Laboratory data

| formula | unit cell volume [Å³], experimental |
|---|---|
| BaCO3 (Pnma, 20 atoms per cell, diffraction) | 304.5 |
| Ca4IrO6 (R-3c, hexagonal axes, 66 atoms per cell, 293 K, diffraction) | 830.9 |
| Ag2SO4 (Fddd, Z = 8, diffraction) | 750.6 |
| Zn4B6SeO12 (I-43m, Z = 2, diffraction) | 453 |
| GdCo2Ge2 (CeAl2Ga2 type, I4/mmm, Z = 2) | 161.2 |
| CrSb (P63/mmc, 4 atoms per cell, 295 K, powder X-ray diffraction) | 80.47 |
| GdPdBi (F-43m, Z = 4, 300 K, powder X-ray diffraction) | 299.5 |
| Ge (diamond cubic, Fd-3m, 8 atoms per cell, high purity) | 181.1 |
| C4H4ON2S (P-1, 24 atoms per cell, 90 K, diffraction) | 256.3 |
| Er2Mn2O7 (Fd-3m, 88 atoms per cell, diffraction) | 963 |
| Ba2CrNbO6 (P63/mmc, Z = 4, powder, Rietveld refinement) | 535.8 |
| Ga2MnCo (Fm-3m, Z = 4, synchrotron powder XRD) | 198.3 |
| Ti2PbC (MAX phase, P63/mmc, Z = 2) | 122.5 |
| RuO2 (rutile, P42/mnm, 6 atoms per cell) | 62.79 |
| MnSiO3 (P-1, Z = 14, diffraction) | 812.3 |
| N2TeSeSCl2 (Pbca, 56 atoms per cell, diffraction) | 1337 |
| CoGeO3 (C2/c, 40 atoms per cell, diffraction) | 444.3 |
| Li2C6O7N3H3 (P21, 42 atoms per cell, 293 K, diffraction) | 450.7 |
| Nd10Se19 (P42/n, Z = 2, diffraction) | 1438 |
| Ni3S4 (polydymite, Fd-3m, Z = 8) | 845.8 |
| TlHo3C (cubic antiperovskite, Pm-3m, 5 atoms per cell) | 114.3 |
| ReO2 (P42/mnm, 6 atoms per cell, X-ray and neutron powder diffraction) | 64.64 |
| YbPS4 (I41/acd, 96 atoms per cell, diffraction) | 2159 |
| CsH4C6NO3 (P21/c, Z = 4, 296 K, diffraction) | 764.1 |